{"compound": "Y2CoNiGa4", "space_group": "No. 38", "method": "r²SCAN", "shear modulus μ [GPa]": 48.6, "elastic modulus [GPa]": 125, "Poisson ratio": 0.29, "density [g/cc]": 6.94, "K [GPa]": 94.5, "elastic anisotropy (universal index)": 0.98}
{"compound": "HfTi4Ir5", "space_group": "No. 123", "method": "r²SCAN", "shear modulus μ [GPa]": 89.9, "elastic modulus [GPa]": 240, "Poisson ratio": 0.33, "density [g/cc]": 14.4, "K [GPa]": 239, "elastic anisotropy (universal index)": 0.21}
{"compound": "C15 MgZn2", "method": "r²SCAN", "shear modulus μ [GPa]": 47, "elastic modulus [GPa]": 117, "measured": "MgZn2 (P63/mmc): shear modulus = 32.6 GPa (single crystal, Hill average of measured single-crystal elastic constants); MgZn2 (hexagonal Laves, P63/mmc): Young's modulus = 68.65 GPa (polycrystal)"}
{"compound": "U(C2O4)2·2H2O", "space_group": "No. 15", "method": "r2SCAN+rVV10", "shear modulus μ [GPa]": 15.7, "elastic modulus [GPa]": 41.5, "Poisson ratio": 0.32, "density [g/cc]": 3.71, "K [GPa]": 22.6, "elastic anisotropy (universal index)": 14}
{"compound": "HfTiAs2", "space_group": "P-6m2", "method": "r²SCAN", "shear modulus μ [GPa]": 76.2, "elastic modulus [GPa]": 191, "Poisson ratio": 0.25, "density [g/cc]": 8.43, "K [GPa]": 129, "elastic anisotropy (universal index)": 0.77}
{"compound": "TiMn2Ga5", "space_group": "I4/mmm", "method": "r²SCAN", "shear modulus μ [GPa]": 73.1, "elastic modulus [GPa]": 175, "Poisson ratio": 0.20, "density [g/cc]": 7.24, "K [GPa]": 97.0, "elastic anisotropy (universal index)": 0.00}
{"compound": "monoclinic promethium sesquioxide", "method": "r²SCAN", "shear modulus μ [GPa]": 57.0, "elastic modulus [GPa]": 150, "Poisson ratio": 0.32, "density [g/cc]": 7.31, "K [GPa]": 133, "elastic anisotropy (universal index)": 1.1, "measured": "density = 7.48 g/cm³ (B-form (monoclinic))"}
{"compound": "Ba2BiHfO6", "space_group": "No. 225", "method": "r²SCAN", "shear modulus μ [GPa]": 80, "elastic modulus [GPa]": 201}
{"compound": "AgPt4Te4", "space_group": "No. 164", "method": "r2SCAN+D4", "shear modulus μ [GPa]": 27, "elastic modulus [GPa]": 71}
{"compound": "NiCu6Zn12", "space_group": "R-3", "method": "r2SCAN+rVV10", "shear modulus μ [GPa]": 51, "elastic modulus [GPa]": 135}
{"compound": "La3NiAg", "space_group": "No. 12", "method": "r²SCAN", "shear modulus μ [GPa]": 14.4, "elastic modulus [GPa]": 38.3, "Poisson ratio": 0.33, "density [g/cc]": 6.78, "K [GPa]": 37.7, "elastic anisotropy (universal index)": 0.32}
{"compound": "BaHf2SnS6", "space_group": "No. 11", "method": "r2SCAN+rVV10", "shear modulus μ [GPa]": 30, "elastic modulus [GPa]": 71}
{"compound": "cubic potassium tantalum oxide", "method": "r²SCAN", "shear modulus μ [GPa]": 136, "elastic modulus [GPa]": 336, "measured": "shear modulus = 124 GPa, Young's modulus = 316 GPa"}
{"compound": "Y4MgAuZn2", "space_group": "No. 166", "method": "r²SCAN", "shear modulus μ [GPa]": 31.4, "elastic modulus [GPa]": 81.1, "Poisson ratio": 0.29, "density [g/cc]": 6.17, "K [GPa]": 64.6, "elastic anisotropy (universal index)": 0.47}
{"compound": "cryolite (trisodium hexafluoroaluminate)", "method": "r²SCAN", "shear modulus μ [GPa]": 32, "elastic modulus [GPa]": 81, "measured": "shear modulus = 27 GPa (polycrystal, 99.5% dense, resonance frequency and static compression), Young's modulus = 68 GPa (polycrystal, 99.5% dense, resonance frequency and static compression)"}
{"compound": "Li6Fe2O7", "space_group": "P21212", "method": "r2SCAN+U", "shear modulus μ [GPa]": 34, "elastic modulus [GPa]": 89}